DFT (r2SCAN) gives HfTi4N6 (#63) an energy above hull of 11 meV/atom, a cohesive energy of 6.73 eV/atom, a states at Fermi level of 0.33 per eV per atom, an unenhanced Sommerfeld coefficient of 8.7 mJ/(mol K²), a density of 6.83 g/cm³ and a formation energy with spin-orbit coupling of -1.832 eV/atom.
PET-MAD, harmonic, on a structure that the potential relaxed and DFT didn't predicts that Ba2Ir2S5 (#29) has a ratio of the lowest phonon gap's upper edge to its lower (1 if there is no gap) by a learned potential of 1.02, a zero-point energy by a learned potential of 39.0 meV per atom and a vibrational entropy at 298 K by a learned potential of 271.8 J/(mol K).
DFT (r2SCAN) gives NbPd5Pt6 (#71) an energy above hull of 0.0 meV/atom, a cohesive energy of 5.38 eV/atom, a states at Fermi level of 1.11 per eV per atom, an unenhanced Sommerfeld coefficient of 31.6 mJ/(mol K²), a density of 16.33 g/cm³ and a formation energy with spin-orbit coupling of -0.292 eV/atom.
r2SCAN+rVV10 predicts that Ag3RhCl8 (#21) has an energy above hull of 21 meV/atom, a cohesive energy of 2.86 eV/atom, a states at Fermi level of 0.34 per eV per atom, an unenhanced Sommerfeld coefficient of 9.7 mJ/(mol K²) and a density of 4.16 g/cm³.
DFT (r2SCAN) gives Y2Ru3Si (#166) an energy above hull of 58 meV/atom, a cohesive energy of 5.84 eV/atom, a states at Fermi level of 0.81 per eV per atom, an unenhanced Sommerfeld coefficient of 11.40 mJ/(mol K²) and a density of 8.14 g/cm³.
r2SCAN+U gives strontium cobalt tungstate (Sr2CoWO6) (#14) a vibrational entropy (50 K) of 17 J/(mol K), a vibrational entropy (100 K) of 64 J/(mol K), a vibrational entropy (200 K) of 156 J/(mol K), a vibrational entropy (298 K) of 229 J/(mol K), a vibrational entropy (600 K) of 383 J/(mol K) and a vibrational entropy (1000 K) of 505 J/(mol K).
DFT (r2SCAN) predicts that MgHfGa2 (#123) has an energy above hull of 44 meV/atom, a cohesive energy of 3.80 eV/atom, a states at Fermi level of 0.29 per eV per atom, an unenhanced Sommerfeld coefficient of 2.76 mJ/(mol K²), a density of 8.13 g/cm³ and a formation energy with spin-orbit coupling of -0.363 eV/atom.
r2SCAN, harmonic predicts that MgB2C6 (#14) has a ratio of the lowest phonon gap's upper edge to its lower (1 if there is no gap) by r2SCAN of 1, a zero-point energy by r2SCAN of 145.1 meV per atom and a vibrational entropy at 298 K by r2SCAN of 71.1 J/(mol K).
PBEsol+DMFT predicts that ZrNbS3Te (#156) has an electronic heat capacity coefficient γ of 9.852 mJ/(mol K²).
r2SCAN+rVV10 gives In5Se6 (C2/m) an energy above hull of 32 meV/atom, a cohesive energy of 3.31 eV/atom, a states at Fermi level of 0.21 per eV per atom, an unenhanced Sommerfeld coefficient of 5.4 mJ/(mol K²) and a density of 6.29 g/cm³.
DFT (r2SCAN) gives ordered MgIn0.75Al0.25 (#123) an energy above hull of 66 meV/atom, a cohesive energy of 2.25 eV/atom, a states at Fermi level of 0.37 per eV per atom, an unenhanced Sommerfeld coefficient of 1.76 mJ/(mol K²) and a density of 4.43 g/cm³.
DFT (r2SCAN) gives Sc3TeS (#11) an energy above hull of 94 meV/atom, a cohesive energy of 4.77 eV/atom, a states at Fermi level of 0.65 per eV per atom, an unenhanced Sommerfeld coefficient of 7.65 mJ/(mol K²), a density of 4.61 g/cm³ and a formation energy with spin-orbit coupling of -1.309 eV/atom.
PBEsol+DMFT predicts that HfZrMoN2 (Cm) has an electronic heat capacity coefficient γ of 3.785 mJ/(mol K²).
DFT (r2SCAN) predicts that CuMnTe3 (P-1) has an energy above hull of 104 meV/atom, a cohesive energy of 2.97 eV/atom, a states at Fermi level of 0.55 per eV per atom, an unenhanced Sommerfeld coefficient of 6.45 mJ/(mol K²), a density of 6.66 g/cm³ and a formation energy with spin-orbit coupling of -0.182 eV/atom.
DFT (r2SCAN) predicts that Ta2Au (I4/mmm) has an energy above hull of 42 meV/atom, a cohesive energy of 6.55 eV/atom, a states at Fermi level of 0.54 per eV per atom, an unenhanced Sommerfeld coefficient of 3.78 mJ/(mol K²), a density of 17.62 g/cm³ and a formation energy with spin-orbit coupling of -0.129 eV/atom.
DFT (r2SCAN) gives Ba4LaTa10O30 (#44) an energy above hull of 11 meV/atom, a cohesive energy of 7.21 eV/atom, a states at Fermi level of 0.10 per eV per atom, an unenhanced Sommerfeld coefficient of 10.8 mJ/(mol K²), a density of 7.97 g/cm³ and a formation energy with spin-orbit coupling of -3.279 eV/atom.
PBEsol+DMFT gives diiron boride (Fe2B) (#12) an electronic heat capacity coefficient γ of 55.41 mJ/(mol K²). In the lab, Fe2B (I4/mcm) shows a Sommerfeld coefficient of 10.641 mJ/(mol K²).
r2SCAN+rVV10 predicts that La3Sb2S (#164) has an energy above hull of 31 meV/atom, a cohesive energy of 5.36 eV/atom, a states at Fermi level of 0.35 per eV per atom, an unenhanced Sommerfeld coefficient of 4.92 mJ/(mol K²), a density of 6.09 g/cm³ and a formation energy with spin-orbit coupling of -1.807 eV/atom.
DFT (r2SCAN) predicts that MgFe2Rh3 (#123) has an energy above hull of 0.0 meV/atom, a cohesive energy of 4.93 eV/atom, a states at Fermi level of 0.13 per eV per atom, an unenhanced Sommerfeld coefficient of 1.80 mJ/(mol K²) and a density of 8.86 g/cm³.
PBEsol+DMFT predicts that CoNiCu2 (#187) has an electronic heat capacity coefficient γ of 45.48 mJ/(mol K²).
DFT (r2SCAN) gives Rh6Ga5Al (#71) an energy above hull of 1 meV/atom, a cohesive energy of 5.00 eV/atom, a states at Fermi level of 0.31 per eV per atom, an unenhanced Sommerfeld coefficient of 8.8 mJ/(mol K²) and a density of 10.2 g/cm³.
DFT (r2SCAN) predicts that cubic scandium nitride (ScN) has a volume at 300 K of 11.50 Å³/atom, a density at 300 K of 4.26 g/cm³, a static bulk modulus of 213 GPa, a bulk modulus at 0 K of 208 GPa, a bulk modulus at 300 K of 205 GPa and a heat capacity at constant pressure at 300 K of 38.2 J/(mol K). Measurements on ScN (Fm-3m) find a volume of 10.94 Å³/atom (diffraction), a density of 4.21 g/cm³ (B1), a bulk modulus of 221 GPa (powder, synchrotron XRD in a diamond anvil cell to 53.9 GPa) and a heat capacity of 37.1 J/(mol K) (298.15 K).
DFT (r2SCAN) gives TiRhPt2 (#123) an energy above hull of 0.0 meV/atom, a cohesive energy of 6.27 eV/atom, a states at Fermi level of 0.65 per eV per atom, an unenhanced Sommerfeld coefficient of 6.08 mJ/(mol K²), a density of 15.36 g/cm³ and a formation energy with spin-orbit coupling of -0.889 eV/atom.
PET-OMAD-S (machine-learned potential) predicts that RuRh3 (Pmmm) has a lowest optical phonon at the zone centre (negative if imaginary) of 155.8 cm⁻¹, a mean linear thermal expansion coefficient at 300 K of 7.962 10⁻⁶/K, a mean Grüneisen parameter at 300 K of 2.381, a heat capacity at constant pressure at 300 K of 95.16 J/(mol K) and an entropy at 298.15 K of 118.76 J/(mol K).